Computed values

| crystal | space group | system | method | remark | result | experimental value |
|---|---|---|---|---|---|---|
| LiRb5O2Te | P4/mmm | - | r²SCAN+SOC | - | spin-splitting energy ΔE (VB) 0.00 meV; valence-band spin-splitting strength αv 0.00 eV Å; spin splitting of the conduction band 0.00 meV; coefficient α of the linear-in-k spin splitting in the conduction band 0.00 eV Å | - |
| CuPd6Ti | P4/mmm | - | r²SCAN | - | mean atomic volume 14.5 Å³ per atom | - |
| MnRbTe2 | I-4m2 | - | HSE06 | - | calculated spin-resolved band gap (one channel) 2.88 eV | - |
| ZnMg2Te3 | Cc | iron atom occupying a magnesium lattice site (Fe_Mg), lattice site 4a (0 0.08 0), growth environment most favourable for its incorporation | r²SCAN+rVV10 with HSE06 band edges | further charges may be stable | formation energy at the VBM for charge state +1 -0.17 eV; formation energy at the VBM for charge state 0 0.51 eV; formation energy at the VBM for charge state -1 2.67 eV; formation energy at the VBM for charge state -2 6.49 eV | - |
| Y2La3Ge3 | P6_3/mcm | - | r²SCAN | - | mean-field ordering temperature 296 K; Weiss temperature θW 272 K; energy width of the spin-wave spectrum 879 meV | - |
| C9H17B9FeO2 | P-1 | - | r²SCAN+rVV10 shifted to the HSE06 gap | - | index of refraction at 589 nm along a principal axis tilted 49° from a 1.81; n(589 nm) at 37° from c 1.84; n(589 nm) at 3° from the b axis 1.93 | - |
| TaU2Na3N6 | C2/m | - | r²SCAN | - | minimum tantalum–nitrogen bond distance d_min 2.14 angstrom; minimum uranium–nitrogen bond distance d_min 2.26 angstrom; minimum sodium–nitrogen bond distance d_min 2.56 angstrom | - |
| La3AsO6 | R-3 | - | PBEsol | - | average electron effective mass 1.59 m0 | - |
| Au2Y | I4/mmm | - | the RPA on formation and cohesion (on r²SCAN's orbitals) | - | E_coh (RPA) 4.50 eV/atom; formation energy E_f at the RPA level -0.89 eV/atom | formation enthalpy -253.8 kJ/mol (high-temperature direct synthesis calorimetry) |
| MgCeNa2Se4 | P2/m | - | HSE06 | - | calculated energy gap 1.85 eV | - |
| Mn2MoSi | Fm-3m | - | r²SCAN | - | bulk modulus B0 285 GPa | - |
| RbPaVO4 | Imma | - | r²SCAN+U shifted to the HSE06 gap | - | calculated absorption onset relative to the band gap 0.10 eV; threshold energy for direct absorption of 10 per micrometer 4.87 eV; linear absorption coefficient (direct transitions, 589 nm) 0.00 per μm; limiting efficiency of a 0.5-micrometre-thick solar cell based on the direct absorption spectrum 7.9 % | - |
| LiSrO2 | P4/mmm | - | PBEsol | doubtful: the cell is unstable against strain in DFT | C11 158.8 GPa; C12 64.31 GPa; C13 37.48 GPa; C33 177.1 GPa; C44 37.62 GPa | - |
| Sc3Ag2Ga | P4/mmm | - | r²SCAN | - | unscreened Drude plasma energy 3.90 eV; minimum unscreened ħω_p over polarizations 3.23 eV; energy of the lowest-lying plasmon 12.03 eV; −ε′/ε″ (633 nm) 0.28; total solar absorptance of an opaque surface 45 %; luminous transmittance of a 10 nm thick film 36 % | - |
| CrSn2Se4 | Pbam | - | r²SCAN | - | centre of gravity of the occupied Se 4p states with respect to the Fermi energy -2.84 eV | - |
| Rh2TaMg | Fm-3m | - | r²SCAN | - | DOS at EF with SOC 0.76 per eV per atom; cohesive energy with SOC 5.54 eV/atom | - |
| ordered PtSe1.6Te0.4 | P3m1 | - | rMS-RPBEl | doubtful: it includes the strain energy of another functional's geometry | enthalpy of formation -0.31 eV/atom | - |
| Al3IrRu2Sc3 | P-62m | - | r²SCAN | - | bulk modulus B0 137 GPa | - |
| ferroelectric orthorhombic ZrO2 | - | iron atom occupying a zirconium lattice site (Fe_Zr) | r²SCAN with HSE06 band edges | - | trap level Et − Ev (-3/-2) 5.12 eV; trap depth Ec − Et (-3/-2) 0.38 eV; trap level Et − Ev (-4/-3) 5.26 eV; trap depth Ec − Et (-4/-3) 0.24 eV | - |
| cubic Laves phase Co2Ti | - | germanium atom occupying a titanium lattice site (Ge_Ti), on 1 of 8 sublattice sites | PBEsol+DMFT | - | highest long-lived on-site d-electron moment in the paramagnetic (PM) phase 0.306 Bohr magnetons; largest instantaneous d-shell magnetic moment 1.634 Bohr magnetons | - |
| ordered Hf0.25Zr0.75P | P3m1 | - | r²SCAN | metallic, and in good metals electrons carry most of the heat | B/G ratio 1.67; compressional wave velocity 6.34 km/s; transverse speed of sound 3.66 km/s; mean acoustic wave velocity 4.07 km/s; TD 457 K; minimum lattice thermal conductivity 1.1 W m-1 K-1 | - |
| SrSnS3 | Pnma | - | r²SCAN | - | one-dimensional rms displacement of Sr atoms at 0 K 0.046 angstrom; one-dimensional rms displacement of Sn atoms at 0 K 0.037 angstrom; one-dimensional rms displacement of S atoms at 0 K 0.052 angstrom | - |
| SbAs3Se6 | P2_1/m | - | HSE06+SOC | - | 600 K conductivity-to-relaxation-time ratio (undoped) 0.0013 ×10¹⁸ per Ω m s; 900 K conductivity-to-relaxation-time ratio (undoped) 0.041 ×10¹⁸ per Ω m s | - |
| SrO(001) covered by Cr(110) | - | - | r²SCAN+rVV10 | this method failed a lab check: a work of adhesion's change between two substrates | ideal work of separation (W_sep) 1.18 J m-2; W_adh (upper limit 2 × metal surface energy) 1.18 J m-2; Young–Dupré contact angle 129 deg | - |
| Ru2NbZr3 | P4/mmm | - | r²SCAN | - | Im ε_inter at ħω = 0.5 eV 69; Im ε_inter at ħω = 0.75 eV 42; Im ε_inter at ħω = 1 eV 38; Im ε_inter at ħω = 1.25 eV 37; Im ε_inter at ħω = 1.5 eV 27; Im ε_inter at ħω = 2 eV 25 | - |
| KAsS2 | C2/c | - | r²SCAN+rVV10 | - | mean atomic volume 27.5 Å³ per atom | - |
| Sn2Al2Ca | P-3m1 | - | r²SCAN | - | aluminum 3p occupation number per atom 1.9; centre of gravity of the occupied Al 3p states with respect to the Fermi energy -4.16 eV; tin 5s occupation number per atom 1.4; centre of gravity of the occupied Sn 5s states with respect to the Fermi energy -7.76 eV; tin 5p occupation number per atom 3.4; centre of gravity of the occupied Sn 5p states with respect to the Fermi energy -2.73 eV | - |
| LuYO4(001) surface | Cm | - | r²SCAN | - | E_surf 1.13 J m-2 | - |
| Lu2GeO5 | P2_1/c | - | HSE06 | - | calculated energy gap 5.47 eV | - |
| InAg4Mg5 | P4/mmm | - | r²SCAN | - | hyperbolic bandwidth 0.00 eV; mean ε2 over 800–2500 nm (interband only, no Drude term) 37 | - |
| D022 Al3Ti | - | - | vdW-DF2 | - | enthalpy of formation -0.39 eV/atom | formation enthalpy -34 kcal/mol |
| Pnma MoO3(100) on P-43m Cu3VSe4(110) | - | - | r²SCAN+rVV10 | - | separation work 0.536 J m-2; minimum interfacial distance 1.84 angstrom; interface dipole potential step ΔV 1.84 eV | - |